Values from experiment

- LiGaGe (hexagonal, P63mc, 6 atoms per cell, X-ray diffraction): unit-cell volume (experimental) 102.1 Å³, or 17.02 Å³ per atom
- TlFe2S2 (I4/mmm, 10 atoms per cell, X-ray diffraction): unit-cell volume (experimental) 188.2 Å³, or 18.82 Å³ per atom
- NdSi2Ru2 (I4/mmm, Z = 2, diffraction): unit-cell volume (experimental) 171.2 Å³, or 17.12 Å³ per atom
- SrSe (Fm-3m, Z = 4): unit-cell volume (experimental) 242.6 Å³, or 30.33 Å³ per atom
- NdSe (NaCl type, Fm-3m, Z = 4): unit-cell volume (experimental) 203.2 Å³, or 25.40 Å³ per atom
- ThPd3 (TiNi3 type, P63/mmc, 16 atoms per cell): unit-cell volume (experimental) 291.8 Å³, or 18.24 Å³ per atom
- SiO2 (P42/mnm, 6 atoms per cell, powder): unit-cell volume (experimental) 46.54 Å³, or 7.76 Å³ per atom
- CaMg5P3HCO16 (P-1, Z = 2, diffraction): unit-cell volume (experimental) 578.7 Å³, or 10.72 Å³ per atom
- UAl2 (MgCu2 type (C15), Fd-3m, Z = 8): unit-cell volume (experimental) 467.8 Å³, or 19.49 Å³ per atom
- Cu3VS4 (sulvanite, P-43m, 8 atoms per cell): unit-cell volume (experimental) 156.9 Å³, or 19.61 Å³ per atom
- Pt5InAs (P4/mmm, 7 atoms per cell, powder XRD): unit-cell volume (experimental) 112.8 Å³, or 16.12 Å³ per atom
- UMn2 (Fd-3m, Z = 8, diffraction): unit-cell volume (experimental) 368.6 Å³, or 15.36 Å³ per atom
- LiMgSnPt (F-43m, Z = 4, powder X-ray diffraction): unit-cell volume (experimental) 258.3 Å³, or 16.14 Å³ per atom
- AlPO4 (berlinite, P3121, Z = 3): unit-cell volume (experimental) 232.2 Å³, or 12.90 Å³ per atom
- FeHO2 (Pmn21, Z = 2, diffraction): unit-cell volume (experimental) 65.51 Å³, or 8.19 Å³ per atom
- YOs4P12 (Im-3, Z = 2, powder XRD): unit-cell volume (experimental) 523.9 Å³, or 15.41 Å³ per atom
- RhMnSb (C1_b half-Heusler, F-43m, Z = 4, 298 K): unit-cell volume (experimental) 232.8 Å³, or 19.40 Å³ per atom
- Cu3AsS4 (Pmn21, 16 atoms per cell, diffraction): unit-cell volume (experimental) 296.6 Å³, or 18.54 Å³ per atom
- Be(NO3)2(H2O)4 (I-42d, 84 atoms per cell, single crystal, X-ray diffraction): unit-cell volume (experimental) 846.5 Å³, or 10.08 Å³ per atom
- AlSc2 (Ni2In type, P63/mmc, Z = 2, powder, X-ray diffraction): unit-cell volume (experimental) 127.6 Å³, or 21.26 Å³ per atom
- LiHg3 (P63/mmc, Z = 2): unit-cell volume (experimental) 162.4 Å³, or 20.30 Å³ per atom
- CdS (wurtzite, P63mc, 4 atoms per cell): unit-cell volume (experimental) 98.82 Å³, or 24.71 Å³ per atom
- Na9CrMo6O24 (R-3c, hexagonal axes, Z = 6, 298 K, diffraction): unit-cell volume (experimental) 3592 Å³, or 14.97 Å³ per atom
- CaIrO3 (Cmcm, 20 atoms per cell, 205 K, diffraction): unit-cell volume (experimental) 226.2 Å³, or 11.31 Å³ per atom